First-principles data

Crystal & Symmetry & System & Theory & Result & experiment \\
\hline
Y2ScInN4 & P4mm & - & PBEsol & lowest ω_opt(Γ) (< 0 if imaginary) 31.17 cm^-1; average linear CTE at 300 K 9.748 ×10⁻⁶ K⁻¹; α⊥c(300 K) 12.31 ×10⁻⁶ K⁻¹; linear thermal expansivity along c at 300 K 4.616 ×10⁻⁶ K⁻¹; Grüneisen parameter at 300 K 1.979; CP(T = 300 K) 167.44 J/(mol K) & - \\
A15 V3Sb & No. 223 & - & PBEsol & lowest ω_opt(Γ) (< 0 if imaginary) 110.5 cm^-1; average linear CTE at 300 K 8.053 ×10⁻⁶ K⁻¹; Grüneisen parameter at 300 K 1.738; CP(T = 300 K) 93.76 J/(mol K); S at 298.15 K 106.88 J/(mol K) & - \\
ScCuSn & No. 216 & - & PBEsol & lowest ω_opt(Γ) (< 0 if imaginary) 185.6 cm^-1; average linear CTE at 300 K 11.03 ×10⁻⁶ K⁻¹; Grüneisen parameter at 300 K 1.553; CP(T = 300 K) 71.94 J/(mol K); S at 298.15 K 96.96 J/(mol K) & - \\
zircon (ZrSiO4) & - & - & PBEsol & lowest ω_opt(Γ) (< 0 if imaginary) 127.3 cm^-1; average linear CTE at 300 K 2.740 ×10⁻⁶ K⁻¹; Grüneisen parameter at 300 K 0.703; CP(T = 300 K) 100.98 J/(mol K); S at 298.15 K 86.34 J/(mol K) & linear thermal expansion coefficient = 4.2 10⁻⁶/K (zircon, 273 to 1273 K, mean linear coefficient), Grüneisen parameter = 1.071 (zircon, 298 K), heat capacity = 98.8 J/(mol K) (zircon, 298 K), standard entropy = 84 J/(mol K) (zircon, 298 K) \\
AlB2-type ZrB2 & P6/mmm & - & PBEsol & lowest ω_opt(Γ) (< 0 if imaginary) 461.9 cm^-1; average linear CTE at 300 K 4.671 ×10⁻⁶ K⁻¹; α⊥c(300 K) 4.061 ×10⁻⁶ K⁻¹; linear thermal expansivity along c at 300 K 5.892 ×10⁻⁶ K⁻¹; Grüneisen parameter at 300 K 1.333; CP(T = 300 K) 48.21 J/(mol K) & linear thermal expansion coefficient = 6.8 10⁻⁶/K (hexagonal, 298 to 1273 K), linear thermal expansion coefficient = 6.66 10⁻⁶/K (in the basal plane, 300 to 1073 K, push-rod dilatometry), linear thermal expansion coefficient = 5.9 10⁻⁶/K (along c, 300 K, high-temperature X-ray powder diffraction), heat capacity = 48.24 J/(mol K) (298.15 K, adiabatic calorimetry) \\
NaBiSe2 & No. 166 & - & PBEsol & lowest ω_opt(Γ) (< 0 if imaginary) 78.24 cm^-1; average linear CTE at 300 K 20.86 ×10⁻⁶ K⁻¹; Grüneisen parameter at 300 K 1.508; CP(T = 300 K) 100.00 J/(mol K); S at 298.15 K 172.96 J/(mol K) & - \\
B20 CoSi & No. 198 & - & PBEsol & lowest ω_opt(Γ) (< 0 if imaginary) 202.8 cm^-1; average linear CTE at 300 K 8.256 ×10⁻⁶ K⁻¹; Grüneisen parameter at 300 K 1.812; CP(T = 300 K) 42.66 J/(mol K); S at 298.15 K 40.16 J/(mol K) & linear thermal expansion coefficient = 11.1 10⁻⁶/K (293 to 1073 K), heat capacity = 10.6 cal/(mol K) (293 K), standard entropy = 10.3 cal/(mol K) (single crystal, 298 K) \\
In4P3Bi & No. 121 & - & PET-OMAD-S (machine-learned potential) & lowest ω_opt(Γ) (< 0 if imaginary) 45.00 cm^-1; average linear CTE at 300 K 4.408 ×10⁻⁶ K⁻¹; Grüneisen parameter at 300 K 0.509; CP(T = 300 K) 186.00 J/(mol K); S at 298.15 K 297.60 J/(mol K) & - \\
LaPb3 & Pm-3m & - & PBEsol & lowest ω_opt(Γ) (< 0 if imaginary) 58.95 cm^-1; average linear CTE at 300 K 17.48 ×10⁻⁶ K⁻¹; Grüneisen parameter at 300 K 2.017; CP(T = 300 K) 103.68 J/(mol K); S at 298.15 K 216.16 J/(mol K) & linear thermal expansion coefficient = 17.7 10⁻⁶/K (298 K, thermal expansion measured between 77 and 900 K) \\
ordered In0.25Al0.75P & No. 121 & - & PET-OMAD-S (machine-learned potential) & lowest ω_opt(Γ) (< 0 if imaginary) 95.13 cm^-1; average linear CTE at 300 K 2.800 ×10⁻⁶ K⁻¹; Grüneisen parameter at 300 K 0.401; CP(T = 300 K) 42.52 J/(mol K); S at 298.15 K 49.24 J/(mol K) & - \\
CaNi2As2 & No. 139 & - & PBEsol & lowest ω_opt(Γ) (< 0 if imaginary) 42.67 cm^-1; average linear CTE at 300 K 17.85 ×10⁻⁶ K⁻¹; Grüneisen parameter at 300 K 2.152; CP(T = 300 K) 123.20 J/(mol K); S at 298.15 K 172.85 J/(mol K) & - \\
RuSe2 & Pa-3 & - & PBEsol & lowest ω_opt(Γ) (< 0 if imaginary) 134.9 cm^-1; average linear CTE at 300 K 6.938 ×10⁻⁶ K⁻¹; Grüneisen parameter at 300 K 1.533; CP(T = 300 K) 69.12 J/(mol K); S at 298.15 K 80.37 J/(mol K) & linear thermal expansion coefficient = 8.87 10⁻⁶/K (powder, 298 K, X-ray diffraction), heat capacity = 72.2 J/(mol K) (pyrite type, 298 K), standard entropy = 80.07 J/(mol K) (298.15 K, adiabatic calorimetry from 5 K) \\
antifluorite Li2S & Fm-3m & at 20 GPa & PBEsol & lowest ω_opt(Γ) (< 0 if imaginary) 518.1 cm^-1; average linear CTE at 300 K 6.815 ×10⁻⁶ K⁻¹; Grüneisen parameter at 300 K 0.882; CP(T = 300 K) 53.28 J/(mol K); S at 298.15 K 42.48 J/(mol K) & Li2S (cubic, Fm-3m) at ambient pressure: standard entropy = 60.7 J/(mol K) (298 K) \\
AgInTe2 & No. 122 & - & PBEsol & lowest ω_opt(Γ) (< 0 if imaginary) 30.61 cm^-1; average linear CTE at 300 K 5.145 ×10⁻⁶ K⁻¹; Grüneisen parameter at 300 K 0.562; CP(T = 300 K) 97.56 J/(mol K); S at 298.15 K 189.44 J/(mol K) & linear thermal expansion coefficient = 4.3 10⁻⁶/K (chalcopyrite, polycrystal) \\
ScAu2 & I4/mmm & - & PET-OMAD-S (machine-learned potential) & lowest ω_opt(Γ) (< 0 if imaginary) 98.13 cm^-1; average linear CTE at 300 K 12.51 ×10⁻⁶ K⁻¹; α⊥c(300 K) 12.38 ×10⁻⁶ K⁻¹; linear thermal expansivity along c at 300 K 12.77 ×10⁻⁶ K⁻¹; Grüneisen parameter at 300 K 2.144; CP(T = 300 K) 73.68 J/(mol K) & - \\
α-Ti & - & - & PBEsol & lowest ω_opt(Γ) (< 0 if imaginary) 126.9 cm^-1; average linear CTE at 300 K 7.455 ×10⁻⁶ K⁻¹; Grüneisen parameter at 300 K 1.105; CP(T = 300 K) 24.31 J/(mol K); S at 298.15 K 31.73 J/(mol K) & linear thermal expansion coefficient = 8.9 10⁻⁶/K (hcp, 293 to 473 K), Grüneisen parameter = 1.18, heat capacity = 25.06 J/(mol K) (α, hcp, 293 K), standard entropy = 30.72 J/(mol K) (298 K) \\
ordered ZnS0.5Te0.5 & No. 156 & - & PET-OMAD-S (machine-learned potential) & lowest ω_opt(Γ) (< 0 if imaginary) 47.61 cm^-1; average linear CTE at 300 K 6.695 ×10⁻⁶ K⁻¹; α⊥c(300 K) 8.231 ×10⁻⁶ K⁻¹; linear thermal expansivity along c at 300 K 3.623 ×10⁻⁶ K⁻¹; Grüneisen parameter at 300 K 0.707; CP(T = 300 K) 47.12 J/(mol K) & - \\
L10 AuCu & No. 123 & under 12 GPa & PBEsol & lowest ω_opt(Γ) (< 0 if imaginary) 177.8 cm^-1; average linear CTE at 300 K 9.565 ×10⁻⁶ K⁻¹; Grüneisen parameter at 300 K 2.238; CP(T = 300 K) 48.94 J/(mol K); S at 298.15 K 73.64 J/(mol K) & AuCu (phase not stated) at ambient pressure: heat capacity = 11.9 cal/(mol K) (298.15 K), standard entropy = 19.1 cal/(mol K) (298.15 K); AuCu (ordered, face-centred tetragonal, P4/mmm) at ambient pressure: linear thermal expansion coefficient = 13.3 10⁻⁶/K (293 K) \\
NbFeAs & No. 216 & - & PBEsol & lowest ω_opt(Γ) (< 0 if imaginary) 233.9 cm^-1; relative permittivity εr (electronic contribution, averaged over directions) 22.87; average linear CTE at 300 K 6.381 ×10⁻⁶ K⁻¹; Grüneisen parameter at 300 K 1.603; CP(T = 300 K) 67.86 J/(mol K); S at 298.15 K 75.30 J/(mol K) & - \\
AuAg2In & No. 164 & - & PET-OMAD-S (machine-learned potential) & lowest ω_opt(Γ) (< 0 if imaginary) 58.68 cm^-1; average linear CTE at 300 K 21.54 ×10⁻⁶ K⁻¹; α⊥c(300 K) 28.80 ×10⁻⁶ K⁻¹; linear thermal expansivity along c at 300 K 7.010 ×10⁻⁶ K⁻¹; Grüneisen parameter at 300 K 2.982; CP(T = 300 K) 103.20 J/(mol K) & - \\
cubic BaCl2 & Fm-3m & - & PET-OMAD-S (machine-learned potential) & lowest ω_opt(Γ) (< 0 if imaginary) 122.8 cm^-1; average linear CTE at 300 K 30.94 ×10⁻⁶ K⁻¹; Grüneisen parameter at 300 K 2.345; CP(T = 300 K) 77.46 J/(mol K); S at 298.15 K 128.07 J/(mol K) & BaCl2 (Pnma): heat capacity = 76.5 J/(mol K) (293 K), standard entropy = 123.67 J/(mol K) (298 K) \\
AgAlO2 & P63/mmc & - & PBEsol & lowest ω_opt(Γ) (< 0 if imaginary) 48.60 cm^-1; average linear CTE at 300 K 7.205 ×10⁻⁶ K⁻¹; α⊥c(300 K) 9.010 ×10⁻⁶ K⁻¹; linear thermal expansivity along c at 300 K 3.595 ×10⁻⁶ K⁻¹; Grüneisen parameter at 300 K 1.303; CP(T = 300 K) 74.20 J/(mol K) & - \\
CdZn2Se2Te & No. 156 & - & PBEsol & lowest ω_opt(Γ) (< 0 if imaginary) 33.55 cm^-1; average linear CTE at 300 K 6.480 ×10⁻⁶ K⁻¹; α⊥c(300 K) 7.303 ×10⁻⁶ K⁻¹; linear thermal expansivity along c at 300 K 4.836 ×10⁻⁶ K⁻¹; Grüneisen parameter at 300 K 0.696; CP(T = 300 K) 144.24 J/(mol K) & - \\
KBrF4 & No. 140 & - & PBEsol & lowest ω_opt(Γ) (< 0 if imaginary) 68.93 cm^-1; average linear CTE at 300 K 42.07 ×10⁻⁶ K⁻¹; Grüneisen parameter at 300 K 1.329; CP(T = 300 K) 139.80 J/(mol K); S at 298.15 K 193.50 J/(mol K) & - \\
MgCu2-type CaAl2 & - & - & PBEsol & lowest ω_opt(Γ) (< 0 if imaginary) 184.1 cm^-1; average linear CTE at 300 K 15.78 ×10⁻⁶ K⁻¹; Grüneisen parameter at 300 K 1.524; CP(T = 300 K) 71.73 J/(mol K); S at 298.15 K 85.26 J/(mol K) & standard entropy = 85.4 J/(mol K) (298 K) \\
smithsonite (ZnCO3) & - & under 10 GPa & PET-OMAD-S (machine-learned potential) & lowest ω_opt(Γ) (< 0 if imaginary) 136.6 cm^-1; average linear CTE at 300 K 5.910 ×10⁻⁶ K⁻¹; Grüneisen parameter at 300 K 1.035; CP(T = 300 K) 77.20 J/(mol K); S at 298.15 K 74.35 J/(mol K) & ZnCO3 (R-3c) at ambient pressure: heat capacity = 80.5 J/(mol K) (298.15 K); ZnCO3 (calcite type, R-3c) at ambient pressure: linear thermal expansion coefficient = 9.07 10⁻⁶/K (in the basal plane, 298 K); ZnCO3 (trigonal, R-3c) at ambient pressure: standard entropy = 82 J/(mol K) \\
ZrCoP & No. 216 & - & PBEsol & lowest ω_opt(Γ) (< 0 if imaginary) 266.8 cm^-1; relative permittivity εr (electronic contribution, averaged over directions) 17.46; average linear CTE at 300 K 7.128 ×10⁻⁶ K⁻¹; Grüneisen parameter at 300 K 1.600; CP(T = 300 K) 66.99 J/(mol K); S at 298.15 K 72.00 J/(mol K) & - \\
TiAl3-type TlPd3 & No. 139 & - & PET-OMAD-S (machine-learned potential) & lowest ω_opt(Γ) (< 0 if imaginary) 108.0 cm^-1; average linear CTE at 300 K 12.84 ×10⁻⁶ K⁻¹; Grüneisen parameter at 300 K 2.384; CP(T = 300 K) 99.36 J/(mol K); S at 298.15 K 161.24 J/(mol K) & - \\
HfSiO4 & No. 141 & under 6 GPa & PBEsol & lowest ω_opt(Γ) (< 0 if imaginary) 111.0 cm^-1; average linear CTE at 300 K 2.014 ×10⁻⁶ K⁻¹; Grüneisen parameter at 300 K 0.593; CP(T = 300 K) 99.72 J/(mol K); S at 298.15 K 89.94 J/(mol K) & HfSiO4 (I41/amd) at ambient pressure: linear thermal expansion coefficient = 3.6 10⁻⁶/K (298 to 1573 K, XRD) \\
YAlN2 & No. 156 & - & PET-OMAD-S (machine-learned potential) & lowest ω_opt(Γ) (< 0 if imaginary) 157.5 cm^-1; average linear CTE at 300 K 6.499 ×10⁻⁶ K⁻¹; α⊥c(300 K) 11.81 ×10⁻⁶ K⁻¹; linear thermal expansivity along c at 300 K -4.124 ×10⁻⁶ K⁻¹; Grüneisen parameter at 300 K 1.140; CP(T = 300 K) 75.28 J/(mol K) & - \\
GeSi5 & No. 119 & - & PET-OMAD-S (machine-learned potential) & lowest ω_opt(Γ) (< 0 if imaginary) 105.7 cm^-1; average linear CTE at 300 K 2.469 ×10⁻⁶ K⁻¹; Grüneisen parameter at 300 K 0.371; CP(T = 300 K) 123.84 J/(mol K); S at 298.15 K 132.72 J/(mol K) & - \\
LuAg2 & No. 139 & - & PET-OMAD-S (machine-learned potential) & lowest ω_opt(Γ) (< 0 if imaginary) 117.2 cm^-1; average linear CTE at 300 K 14.79 ×10⁻⁶ K⁻¹; α⊥c(300 K) 11.79 ×10⁻⁶ K⁻¹; linear thermal expansivity along c at 300 K 20.78 ×10⁻⁶ K⁻¹; Grüneisen parameter at 300 K 1.920; CP(T = 300 K) 75.21 J/(mol K) & - \\